DFT results

Crystal & Space group & measured & Method & Result \\
\hline
K2ZrTe3 & P21/c & - & DFT-HSE06 & calculated least direct gap 0.73 eV; calculated band gap with spin-orbit coupling 0.63 eV \\
CrPuO6 & C2, #5 & - & DFT-HSE06 & calculated least direct gap 3.09 eV \\
RbTlSnCl4 & I4mm, #107 & - & DFT-HSE06 & calculated least direct gap 1.99 eV; calculated band gap with spin-orbit coupling 1.78 eV; calculated least direct gap with spin-orbit coupling 1.78 eV \\
TlBiVI6 & P312, #149 & - & DFT-HSE06 & calculated least direct gap 2.79 eV; calculated band gap with spin-orbit coupling 1.89 eV \\
AuIrTe2 & R-3m, #166 & - & r2SCAN+rVV10 & calculated least direct gap 1.35 eV; calculated band gap with spin-orbit coupling 0.00 eV \\
CsBe4(BO3)3 & Pnma, #62 & - & DFT-HSE06 & calculated least direct gap 7.25 eV; calculated band gap with spin-orbit coupling 7.23 eV \\
C8HF7N2 & P32, #145 & - & DFT-HSE06 & calculated least direct gap 4.23 eV; calculated band gap with spin-orbit coupling 4.23 eV \\
Pb2PoI2 & R-3m, #166 & - & DFT-HSE06 & calculated least direct gap 1.71 eV; calculated band gap with spin-orbit coupling 0.53 eV; calculated least direct gap with spin-orbit coupling 0.53 eV \\
CsWReSiN6 & I41/a, #88 & - & DFT-HSE06 & calculated least direct gap 2.03 eV \\
Na2RuOsO6 & P21/c, #14 & - & DFT-HSE06 & calculated least direct gap 0.93 eV \\
VOF2 & P2, #3 & - & DFT-HSE06 & calculated least direct gap 3.78 eV \\
Tl2CrHf2S6 & C2/m, #12 & - & DFT-HSE06 & calculated least direct gap 1.22 eV; calculated band gap with spin-orbit coupling 1.16 eV \\
KLiCrO4 & Cc & - & DFT-HSE06 & calculated least direct gap 4.39 eV \\
TiNbO4 & I41md, #109 & - & DFT-HSE06 & calculated least direct gap 1.51 eV \\
BaPdTe & I41md, #109 & - & DFT-HSE06 & calculated least direct gap 1.07 eV; calculated band gap with spin-orbit coupling 1.06 eV; calculated least direct gap with spin-orbit coupling 1.06 eV \\
ScNb3O9 & C2/c & - & DFT-HSE06 & calculated least direct gap 5.20 eV \\
GeSbTe3 & R-3, #148 & - & DFT-HSE06 & calculated least direct gap 0.54 eV; calculated band gap with spin-orbit coupling 0.34 eV; calculated least direct gap with spin-orbit coupling 0.34 eV \\
triclinic Sr2V2O7 & - & band gap 2.97 eV (powder, UV-visible absorption edge) & DFT-HSE06 & calculated least direct gap 5.10 eV \\
La2BiO2 & Cmcm, #63 & - & DFT-r2SCAN & calculated least direct gap 0.31 eV \\
LiBaMnS3 & P21/m, #11 & - & DFT-HSE06 & calculated least direct gap 1.29 eV \\
Ba2PdO3 & Immm, #71 & - & GW (G0W0@HSE06) & calculated least direct gap 2.89 eV; quasiparticle weight at valence top 0.77; quasiparticle weight at conduction bottom 0.79; calculated band gap with spin-orbit coupling 2.42 eV; calculated least direct gap with spin-orbit coupling 2.88 eV \\
K2SrPaSe4 & P2/m & - & DFT-HSE06 & calculated least direct gap 2.30 eV \\
dolomite-type SrSn(BO3)2 & - & - & DFT-HSE06 & calculated least direct gap 6.29 eV \\
ordered BaTe0.5S0.5 & Pmmn, #59 & - & DFT-HSE06 & calculated least direct gap 2.36 eV; calculated band gap with spin-orbit coupling 2.11 eV; calculated least direct gap with spin-orbit coupling 2.15 eV \\